Simulation summary

Compound, Symmetry, Case, observed, Method, Result
PdI2Br, Pmmn, -, -, r2SCAN+rVV10, unscreened plasma energy of free electrons 3.28 eV; least unscreened plasma energy over polarisations 1.41 eV; lowest plasmon 3.48 eV; width of clear window above plasmon 1.18 eV; plasmonic quality −ε1/ε2 at 633 nm 0.55; sunlight absorbed by an opaque piece 47 %
HgZn3Te4, Pmn21, -, -, r2SCAN+rVV10, computed least direct gap 1.18 eV
SnGeSe4, C2, -2% strain applied along the [100] axis, -, hybrid DFT (HSE06), lowest optical phonon at the zone centre (negative if imaginary) 47.88 cm⁻¹
Sm2Ti2O5S2, I4/mmm, -, "a = 3.819, c = 22.964 Å (diffraction)", HSEsol, lattice constant a 3.779 Å; lattice constant c 22.818 Å